First-principles data

tetragonal Ti$_2$Co$_4$IrPt (P4/mmm), 1/1 superlattice; PBEsol+DMFT; electronic heat capacity coefficient γ 31.808 mJ/(mol K²)
tetragonal Mn$_2$CrGa (P4/mmm); r²SCAN; energy above hull 38 meV/atom; cohesive energy 3.31 eV/atom; states at Fermi level 0.45 per eV per atom; unenhanced Sommerfeld coefficient 4.24 mJ/(mol K²); density 6.64 g/cm³
orthorhombic Sc$_5$Au$_2$Ga$_2$ (Cmce); r²SCAN; energy above hull 30 meV/atom; cohesive energy 4.34 eV/atom; states at Fermi level 0.59 per eV per atom; unenhanced Sommerfeld coefficient 12.51 mJ/(mol K²); density 6.81 g/cm³; formation energy with spin-orbit coupling -0.729 eV/atom
hexagonal Nd$_3$CuGeS$_7$ (P6$_3$); r²SCAN; vibrational entropy (50 K) 37 J/(mol K); vibrational entropy (100 K) 119 J/(mol K); vibrational entropy (200 K) 264 J/(mol K); vibrational entropy (298 K) 368 J/(mol K); vibrational entropy (600 K) 568 J/(mol K); vibrational entropy (1000 K) 718 J/(mol K)
orthorhombic Cr$_5$Rh$_6$Pd (Immm); r²SCAN; cohesive energy 4.65 eV/atom; states at Fermi level 0.75 per eV per atom; unenhanced Sommerfeld coefficient 21.2 mJ/(mol K²); density 9.94 g/cm³
La2YScTe4 (P2/m); r2SCAN+rVV10; energy above hull 37 meV/atom; cohesive energy 5.00 eV/atom; states at Fermi level 0.64 per eV per atom; unenhanced Sommerfeld coefficient 12.16 mJ/(mol K²); density 6.32 g/cm³; formation energy with spin-orbit coupling -1.611 eV/atom
monoclinic AgAu$_4$Ga$_2$ (C2/m); r²SCAN; energy above hull 80 meV/atom; cohesive energy 3.25 eV/atom; states at Fermi level 0.25 per eV per atom; unenhanced Sommerfeld coefficient 4.13 mJ/(mol K²); density 13.66 g/cm³; formation energy with spin-orbit coupling -0.079 eV/atom
Sr12Au5In (Immm); r²SCAN; energy above hull 45 meV/atom; cohesive energy 2.81 eV/atom; states at Fermi level 0.75 per eV per atom; unenhanced Sommerfeld coefficient 31.9 mJ/(mol K²); density 5.44 g/cm³; formation energy with spin-orbit coupling -0.530 eV/atom
tetragonal BaRu$_2$Ga$_2$C (P4/mmm); r²SCAN; energy above hull 29 meV/atom; cohesive energy 4.95 eV/atom; states at Fermi level 0.26 per eV per atom; unenhanced Sommerfeld coefficient 3.66 mJ/(mol K²); density 7.82 g/cm³
YFe6As4 (P-6m2); r²SCAN; energy above hull 128 meV/atom; cohesive energy 4.23 eV/atom; states at Fermi level 0.66 per eV per atom; unenhanced Sommerfeld coefficient 17.1 mJ/(mol K²); density 7.36 g/cm³
MnP-type NiSi (Pnma); r²SCAN; volume at 300 K 12.03 Å³/atom; density at 300 K 5.99 g/cm³; static bulk modulus 178 GPa; bulk modulus at 0 K 174 GPa; bulk modulus at 300 K 172 GPa; heat capacity at constant pressure at 300 K 44.4 J/(mol K) [experiment: volume 12.09 Å³/atom (diffraction), density 5.99 g/cm³, bulk modulus 165 GPa (powder, 300 K, synchrotron X-ray diffraction in a diamond anvil cell), heat capacity 45.63 J/(mol K) (293 K)]
FeRh4ZnGa2 (P4/mmm); r²SCAN; energy above hull 0.0 meV/atom; cohesive energy 4.82 eV/atom; states at Fermi level 0.15 per eV per atom; unenhanced Sommerfeld coefficient 2.88 mJ/(mol K²); density 10.45 g/cm³
orthorhombic BaNi$_5$Ge$_2$ (Immm); r²SCAN; energy above hull 161 meV/atom; cohesive energy 4.30 eV/atom; states at Fermi level 0.63 per eV per atom; unenhanced Sommerfeld coefficient 11.76 mJ/(mol K²); density 7.74 g/cm³
tetragonal Er$_2$RuIn (P4/mmm); r²SCAN; energy above hull 0.0 meV/atom; states at Fermi level 0.36 per eV per atom; unenhanced Sommerfeld coefficient 3.36 mJ/(mol K²); density 10.26 g/cm³
Ni4B3 (C2/c); r²SCAN; isochoric heat capacity (50 K) 15.4 J/(mol K); isochoric heat capacity (100 K) 54.6 J/(mol K); isochoric heat capacity (200 K) 107.8 J/(mol K); isochoric heat capacity (298 K) 135.1 J/(mol K); isochoric heat capacity (600 K) 162.4 J/(mol K); isochoric heat capacity (1000 K) 170.1 J/(mol K) [experiment: Ni4B3 (phase not stated): heat capacity 128.12 J/(mol K) (298 K)]
trigonal Tb$_2$O$_2$Se (P$\bar{3}$m1); r2SCAN+rVV10, harmonic, at constant volume; harmonic heat capacity at 298 K by r2SCAN 107.5 J/(mol K)
rhombohedral Ba$_2$SrZn$_9$ (R$\bar{3}$m); r²SCAN; energy above hull 64 meV/atom; cohesive energy 1.78 eV/atom; states at Fermi level 0.46 per eV per atom; unenhanced Sommerfeld coefficient 13.0 mJ/(mol K²); density 5.88 g/cm³
rhombohedral Sc$_6$ReO$_{12}$ (R$\bar{3}$); r²SCAN; isochoric heat capacity (50 K) 36 J/(mol K); isochoric heat capacity (100 K) 125 J/(mol K); isochoric heat capacity (200 K) 277 J/(mol K); isochoric heat capacity (298 K) 357 J/(mol K); isochoric heat capacity (600 K) 439 J/(mol K); isochoric heat capacity (1000 K) 460 J/(mol K)
rhombohedral Ba$_2$Ni$_2$In (R$\bar{3}$m); PBEsol+DMFT; electronic heat capacity coefficient γ 10.720 mJ/(mol K²)
tetragonal Nb$_3$Ge$_2$ (P4/mbm); r2SCAN, harmonic; ratio of the lowest phonon gap's upper edge to its lower (1 if there is no gap) by r2SCAN 1; zero-point energy by r2SCAN 34.6 meV per atom; vibrational entropy at 298 K by r2SCAN 151.5 J/(mol K)
orthorhombic Mg$_3$Pt$_2$Ga (Ibam); r²SCAN; energy above hull 103 meV/atom; cohesive energy 3.90 eV/atom; states at Fermi level 0.40 per eV per atom; unenhanced Sommerfeld coefficient 5.64 mJ/(mol K²); density 8.24 g/cm³; formation energy with spin-orbit coupling -0.647 eV/atom
monoclinic La$_6$Au$_2$N (P2$_1$/c); r²SCAN; energy above hull 20 meV/atom; cohesive energy 4.68 eV/atom; states at Fermi level 0.85 per eV per atom; unenhanced Sommerfeld coefficient 18.09 mJ/(mol K²); density 7.70 g/cm³; formation energy with spin-orbit coupling -0.781 eV/atom
rhombohedral Ca$_3$Ni$_6$PdPt$_2$ (R$\bar{3}$m); r²SCAN; energy above hull 112 meV/atom; cohesive energy 4.47 eV/atom; states at Fermi level 0.58 per eV per atom; unenhanced Sommerfeld coefficient 16.6 mJ/(mol K²); density 8.55 g/cm³; formation energy with spin-orbit coupling -0.327 eV/atom
Mn3Ni2Pt3 (Immm); r²SCAN; energy above hull 74 meV/atom; cohesive energy 5.00 eV/atom; states at Fermi level 0.35 per eV per atom; unenhanced Sommerfeld coefficient 6.56 mJ/(mol K²); density 13.22 g/cm³; formation energy with spin-orbit coupling -0.483 eV/atom